DFT results

According to PBEsol, rutile germanium oxide has a Voigt–Reuss–Hill shear modulus of 132.8 GPa, a modulus of elasticity (Hill average) of 334.0 GPa, a C11 of 293.6 GPa, a C12 of 171.6 GPa, a C13 of 166.8 GPa and a C33 of 534.0 GPa. Experimentally, GeO2 (P42/mnm) has a shear modulus of 150 GPa (tetragonal, isotropic average), a Young's modulus of 378 GPa (tetragonal, isotropic average), a C11 of 337.2 GPa (single crystal, ultrasonics), a C12 of 188.2 GPa (rutile structure, 298 K), a C13 of 187.4 GPa (single crystal, ultrasonics) and a C33 of 599.4 GPa (rutile structure, 298 K). At the PBEsol level, L12 Pd3Ti shows a density of electronic states g(E) within roughly 0.2 eV on either side of the Fermi level of 0.574 states/eV per atom, a mean Fermi velocity ⟨v_F⟩ of 2.061 10⁵ m/s, a Voigt–Reuss–Hill shear modulus of 100.3 GPa, a modulus of elasticity (Hill average) of 259.4 GPa, a C11 of 302.2 GPa and a C12 of 161.3 GPa. At the r2SCAN level, AlMoTiW [#216] (remark: doubtful) shows an electron-phonon coupling strength λ of 1.080 and an electronic mean free path ℓ at 300 K of 1.394 nm. According to PBEsol, As2NaSnZn4 [#166] has a line resistivity at 8 nm linewidth and 300 K (square cross-section) of 43.8 μΩ cm. At the PBE+D3(BJ) level, AsIn4Sb3 [#215] shows a calculated bandgap of 0.0 eV. According to PET-OMAD-S (machine-learned potential), Se2Sn3Te [#164] has a lowest optical phonon frequency at Γ (imaginary shown as negative) of 28.37 1/cm. According to r2SCAN, Li2ScTl [#166] has a density of 5.41 g cm⁻³, an energy relative to the most stable decomposition products of 17 meV atom⁻¹, a cohesive energy of the solid of 2.58 eV atom⁻¹ and an electronic DOS g(E_F) of 0.46 per eV per atom. At the HSE06 level, BC2Li [#63] shows a calculated smallest valence-to-conduction band separation at the same k-point of 1.32 eV. At the r2SCAN level, C3NbTa2 [#139] shows a lowest optical phonon frequency at Γ (imaginary shown as negative) of 137.2 1/cm. At the r2SCAN level, Co2Pd2Re [#194] shows an average volume per atom of 13 Å3/atom. At the HSE06 level, CaZn2N2 [P-3m1] shows a calculated bandgap of 1.9 eV. When it is measured, the band gap is 1.9 eV (crystalline CaZn2N2, powder, 300 K, optical absorption). According to r2SCAN, Cu2As3P [P-1] has a magnetization M of 0.0 μB per atom.